Computed values

DFT-r2SCAN run on Ra2MgF6 (Fm-3m) finished: heat of formation = -3.97 eV per atom
r²SCAN+rVV10 run on HgPo (No. 152) finished: heat of formation = -0.05 eV per atom
DFT-r2SCAN run on CaRaH3 (No. 221) finished: heat of formation = -0.47 eV per atom
DFT-r2SCAN run on MnBaO2 (No. 46) finished: heat of formation = -2.25 eV per atom
r²SCAN+U run on CaLi2SiO4 (No. 121) finished: heat of formation = -2.98 eV per atom
DFT-r2SCAN run on SrLuCuS3 (Cmcm) finished: heat of formation = -1.92 eV per atom
HSEsol run on Cs3P7 (No. 146) finished: heat of formation = -0.43 eV per atom
DFT-PBE run on Mg4Ir7As6 (Im-3m) finished: heat of formation = -0.43 eV per atom
DFT-r2SCAN run on Cs4BTe2I3 (No. 12) finished: heat of formation = -1.17 eV per atom
DFT-r2SCAN run on Sc3BN (No. 156) finished: heat of formation = -0.90 eV per atom
DFT-r2SCAN run on rhombohedral BaBiO3 (R-3) finished: heat of formation = -1.99 eV per atom
DFT-r2SCAN run on PtRb2C2 (No. 164) finished: heat of formation = -0.16 eV per atom
PET-OMAD-S (machine-learned potential) run on AuCu3-type Sn3Y (No. 221) finished: heat of formation = -0.52 eV per atom [measured: formation enthalpy = -209.2 kJ/mol, or -0.5421 eV/atom (calorimetry)]
rVV10 run on Mo2SeTe3 (No. 156) finished: heat of formation = -0.26 eV per atom
DFT-r2SCAN run on SnTc2Pa (No. 225) finished: heat of formation = -0.24 eV per atom
DFT-r2SCAN run on Zn7Cu4Ru3Sc4 (No. 123), without spin polarization finished: heat of formation = -0.27 eV per atom